First-principles data

formula & symmetry & system & method & remark & computed bandgap [eV] & experimental value \\
\hline
K$_3$La$_3$HfS$_8$ & R$\bar{3}$m & - & HSE06 hybrid DFT & - & 3.01 & - \\
ordered BaGeAs$_{0.5}$P$_{1.5}$ & C2 & +1.6% strain along the [001] axis, no transverse cell relaxation & r2SCAN meta-GGA & - & 0.68 & - \\
Y2Si2O7 & P21/m & - & HSE06 hybrid DFT & - & 7.07 & - \\
Pa$_2$N$_2$S & P$\bar{3}$m1 & - & HSE06 hybrid DFT & - & 0.30 & - \\
SbN2F5 & Immm & - & evGW@r²SCAN & - & 10.81 & - \\
TiS$_2$ (titanium(IV) sulfide) & P6$_3$mc & - & DFT-LDA & - & 0.00 & TiS2 (P-3m1): band gap = 0.3 eV (give or take 0.1, an indirect gap, at an unstated temperature, by angle-resolved photoemission, on a nearly stoichiometric sample) \\
Ni2ZrTiO6 & R3 & - & mBJ & - & 3.55 & - \\
KHS (potassium bisulfide) & P2$_1$/m & biaxial ε$_∥$ = -2.4%, (001) plane & r2SCAN meta-GGA & - & 3.99 & - \\
Na$_3$LiPb$_3$O$_8$ & R$\bar{3}$m & - & HSE06 hybrid DFT & - & 2.15 & - \\
L12 FePd3 & Pm-3m & no spin & DFT (PBEsol) & - & 0.00 & FePd3 (Pm-3m): band gap = 0 eV (a metal, no gap) \\
ScGe$_2$BiTe$_5$ & P3m1 & biaxial ε$_∥$ = -2%, (0001) plane & GW (G₀W₀@PBEsol) & - & 0.73 & - \\
Ag$_2$ZnGeTe$_4$ & I$\bar{4}$ & - & PBEsol+U & doubtful: the gap is so narrow that the bands may be crossed or inverted & 0.07 & - \\